Q: What does r2SCAN+rVV10, harmonic give for WScN₂ (P1̄, #2)?
A: The ratio of the lowest phonon gap's upper edge to its lower (1 if there is no gap) by r2SCAN is 1.02, the zero-point energy by r2SCAN is 73.3 meV per atom and the vibrational entropy at 298 K by r2SCAN is 66.8 J/(mol K).

Task: estimate the PBEsol+DMFT result for an AgCo(112̄0) slab (P3m1, #156) (4.0 Å slab).
Answer: electronic heat capacity coefficient γ 93.68 mJ/(mol K²)

Q: What does r²SCAN give for Mg3PdO2(BO3)2 (C2/m)?
A: The vibrational entropy (50 K) is 4 J/(mol K), the vibrational entropy (100 K) is 27 J/(mol K), the vibrational entropy (200 K) is 102 J/(mol K), the vibrational entropy (298 K) is 181 J/(mol K), the vibrational entropy (600 K) is 367 J/(mol K) and the vibrational entropy (1000 K) is 528 J/(mol K).

Task: estimate the r2SCAN+U result for double perovskite Sc₂MnNiO₆.
Answer: isochoric heat capacity (50 K) 15 J/(mol K), isochoric heat capacity (100 K) 60 J/(mol K), isochoric heat capacity (200 K) 141 J/(mol K), isochoric heat capacity (298 K) 186 J/(mol K), isochoric heat capacity (600 K) 230 J/(mol K) and isochoric heat capacity (1000 K) 242 J/(mol K)

Task: estimate the r²SCAN result for Sr₃SiP₄ (Pnma, #62).
Answer: vibrational entropy (50 K) 24.8 J/(mol K), vibrational entropy (100 K) 81.6 J/(mol K), vibrational entropy (200 K) 178.4 J/(mol K), vibrational entropy (298 K) 248.0 J/(mol K), vibrational entropy (600 K) 380.0 J/(mol K) and vibrational entropy (1000 K) 480.8 J/(mol K)

Q: What does r²SCAN give for Zn₅Ir₂Rh (I4/mmm, #139)?
A: The energy above hull is 23 meV/atom, the cohesive energy is 3.69 eV/atom, the states at Fermi level is 0.29 per eV per atom, the unenhanced Sommerfeld coefficient is 5.36 mJ/(mol K²), the density is 12.55 g/cm³ and the formation energy with spin-orbit coupling is -0.303 eV/atom.

Experiment gives SnCa2O4 (Pbam) a standard entropy of 128.3 J/(mol K) (298 K).
Q: What does r²SCAN give for SnCa₂O₄ (Imma, #74)?
A: The vibrational entropy (50 K) is 7.0 J/(mol K), the vibrational entropy (100 K) is 28.7 J/(mol K), the vibrational entropy (200 K) is 84.7 J/(mol K), the vibrational entropy (298 K) is 135.1 J/(mol K), the vibrational entropy (600 K) is 242.9 J/(mol K) and the vibrational entropy (1000 K) is 328.3 J/(mol K).

Q: What does r²SCAN give for RuNb₃Hf₂ (P6₃/mmc, #194)?
A: The energy above hull is 59 meV/atom, the cohesive energy is 6.62 eV/atom, the states at Fermi level is 0.54 per eV per atom, the unenhanced Sommerfeld coefficient is 7.62 mJ/(mol K²), the density is 10.78 g/cm³ and the formation energy with spin-orbit coupling is -0.231 eV/atom.

Task: estimate the r2SCAN+U result for SnVO4 (I41md).
Answer: vibrational entropy (100 K) 21.0 J/(mol K), vibrational entropy (200 K) 63.0 J/(mol K), vibrational entropy (298 K) 102.0 J/(mol K), vibrational entropy (600 K) 190.2 J/(mol K) and vibrational entropy (1000 K) 262.2 J/(mol K)

Q: What does PBEsol+DMFT give for FeCaPN (P4/nmm, #129)?
A: The electronic heat capacity coefficient γ is 1.524 mJ/(mol K²).

Task: estimate the r²SCAN result for Sn₂Ga₂Ca₃ (C2/m, #12).
Answer: energy above hull 37 meV/atom, cohesive energy 3.28 eV/atom, states at Fermi level 0.30 per eV per atom, unenhanced Sommerfeld coefficient 4.97 mJ/(mol K²), density 4.37 g/cm³ and formation energy with spin-orbit coupling -0.650 eV/atom

Task: estimate the PBEsol+DMFT result for YCo2Ge2 (I4/mmm).
Answer: electronic heat capacity coefficient γ 9.650 mJ/(mol K²)

Task: estimate the PBEsol+DMFT result for an AlCu₂Co(112̄0) slab (R3m, #160) (3.9 Å slab).
Answer: electronic heat capacity coefficient γ 35.596 mJ/(mol K²)

Q: What does PBEsol+DMFT give for NiCoCr₁₆ (C2/m, #12)?
A: The electronic heat capacity coefficient γ is 93.76 mJ/(mol K²).

Task: estimate the r²SCAN result for Cs₄PaO₁₁C₃ (C2/c, #15).
Answer: vibrational entropy (50 K) 104 J/(mol K), vibrational entropy (100 K) 238 J/(mol K), vibrational entropy (200 K) 424 J/(mol K), vibrational entropy (298 K) 553 J/(mol K), vibrational entropy (600 K) 817 J/(mol K) and vibrational entropy (1000 K) 1037 J/(mol K)

Task: estimate the r²SCAN result for In₃PtPdTi₃ (P6̄, #174).
Answer: energy above hull 12 meV/atom, cohesive energy 4.43 eV/atom, states at Fermi level 0.39 per eV per atom, unenhanced Sommerfeld coefficient 7.36 mJ/(mol K²), density 9.05 g/cm³ and formation energy with spin-orbit coupling -0.547 eV/atom

Q: What does r²SCAN give for TaP (I4₁md, #109)?
A: The vibrational entropy (50 K) is 2.8 J/(mol K), the vibrational entropy (100 K) is 12.4 J/(mol K), the vibrational entropy (200 K) is 32.8 J/(mol K), the vibrational entropy (298 K) is 48.8 J/(mol K), the vibrational entropy (600 K) is 81.0 J/(mol K) and the vibrational entropy (1000 K) is 106.0 J/(mol K).

Task: estimate the PBEsol+DMFT result for NbPd2Al3 (P4/mmm).
Answer: electronic heat capacity coefficient γ 4.608 mJ/(mol K²)

Q: What does PBEsol+DMFT give for Rh2Ni3 (Immm)?
A: The electronic heat capacity coefficient γ is 32.355 mJ/(mol K²).

Q: What does r²SCAN give for Ni₂SrSi (Pmmn, #59)?
A: The isochoric heat capacity (50 K) is 25.2 J/(mol K), the isochoric heat capacity (100 K) is 56.8 J/(mol K), the isochoric heat capacity (200 K) is 83.2 J/(mol K), the isochoric heat capacity (298 K) is 91.2 J/(mol K), the isochoric heat capacity (600 K) is 97.6 J/(mol K) and the isochoric heat capacity (1000 K) is 98.8 J/(mol K).

Q: What does r²SCAN give for Ni₂Np (Fd3̄m, #227)?
A: The energy above hull is 0.0 meV/atom, the cohesive energy is 4.86 eV/atom, the states at Fermi level is 0.49 per eV per atom, the unenhanced Sommerfeld coefficient is 3.48 mJ/(mol K²), the density is 13.18 g/cm³ and the formation energy with spin-orbit coupling is -0.297 eV/atom.

Task: estimate the r2SCAN+rVV10, harmonic, at constant volume result for ZnLi₂S₂ (P3m1, #156).
Answer: harmonic heat capacity at 298 K by r2SCAN 108.5 J/(mol K)

Q: What does r2SCAN+rVV10 give for AlInCa₂Se₅ (Cmc2₁, #36)?
A: The vibrational entropy (50 K) is 44.1 J/(mol K), the vibrational entropy (100 K) is 126.9 J/(mol K), the vibrational entropy (200 K) is 250.2 J/(mol K), the vibrational entropy (298 K) is 333.0 J/(mol K), the vibrational entropy (600 K) is 485.1 J/(mol K) and the vibrational entropy (1000 K) is 598.5 J/(mol K).

When Al8C3N4 (R-3m) is measured, the volume is 10.93 Å³/atom (diffraction) and the density is 3.05 g/cm³.
Task: estimate the r²SCAN result for Al8C3N4 (R-3m).
Answer: volume at 300 K 11.11 Å³/atom, density at 300 K 3.07 g/cm³, static bulk modulus 184 GPa, bulk modulus at 0 K 179 GPa, bulk modulus at 300 K 178 GPa and heat capacity at constant pressure at 300 K 244 J/(mol K)

Task: estimate the PBEsol+DMFT result for RuW₄Ta (P3̄m1, #164).
Answer: electronic heat capacity coefficient γ 14.538 mJ/(mol K²)

Task: estimate the r²SCAN result for IrFe₇ (Im3̄m, #229).
Answer: energy above hull 0.0 meV/atom, cohesive energy 5.07 eV/atom, states at Fermi level 0.72 per eV per atom, unenhanced Sommerfeld coefficient 13.52 mJ/(mol K²), density 9.89 g/cm³ and formation energy with spin-orbit coupling -0.097 eV/atom

Q: What does r²SCAN give for HfZrMnCo (F-43m)?
A: The energy above hull is 129 meV/atom, the cohesive energy is 5.14 eV/atom, the states at Fermi level is 0.39 per eV per atom, the unenhanced Sommerfeld coefficient is 3.68 mJ/(mol K²), the density is 10.05 g/cm³ and the formation energy with spin-orbit coupling is -0.148 eV/atom.

Q: What does r²SCAN give for Y2CuB2 (Cmmm)?
A: The energy above hull is 87 meV/atom, the cohesive energy is 5.29 eV/atom, the states at Fermi level is 0.63 per eV per atom, the unenhanced Sommerfeld coefficient is 7.45 mJ/(mol K²) and the density is 5.44 g/cm³.

Q: What does r²SCAN give for CuZr₂Sc (Immm, #71)?
A: The energy above hull is 85 meV/atom, the cohesive energy is 4.88 eV/atom, the states at Fermi level is 0.89 per eV per atom, the unenhanced Sommerfeld coefficient is 8.36 mJ/(mol K²) and the density is 5.89 g/cm³.

Task: estimate the r²SCAN result for nickel-zirconium-silicon metallic glass (57 at.% Ni, 35 at.% Zr and 8 at.% Si) (remark: a learned potential made the glass).
Answer: states at Fermi level 0.69 per eV per atom and bare Sommerfeld coefficient 1.9 ×10⁻⁴ k_B/K per atom

Task: estimate the r²SCAN result for TiAu6Al (C2/m).
Answer: energy above hull 57 meV/atom, cohesive energy 3.87 eV/atom, states at Fermi level 0.30 per eV per atom, unenhanced Sommerfeld coefficient 5.60 mJ/(mol K²), density 15.51 g/cm³ and formation energy with spin-orbit coupling -0.288 eV/atom

Task: estimate the r²SCAN result for GaZnMn₂ (P4/mmm, #123).
Answer: cohesive energy 2.84 eV/atom, states at Fermi level 0.42 per eV per atom, unenhanced Sommerfeld coefficient 3.96 mJ/(mol K²) and density 7.14 g/cm³